ScNbO$_4$ [P2$_1$/c, #14] / HSE06 / calculated least direct gap: 3.49 eV [measured: ScNbO4 (monoclinic wolframite-type, P2/c): band gap 4.8 eV (powder, UV-vis diffuse reflectance)]
VTa$_3$N$_4$ [P$\bar{6}$m2, #187] / r2SCAN / elastic constant C44: 240.3 GPa / Poisson's ratio (Hill average): 0.208 / longitudinal speed of sound in a polycrystal: 7.249 km/s / transverse speed of sound in a polycrystal: 4.402 km/s / elastic Debye temperature: 666.3 K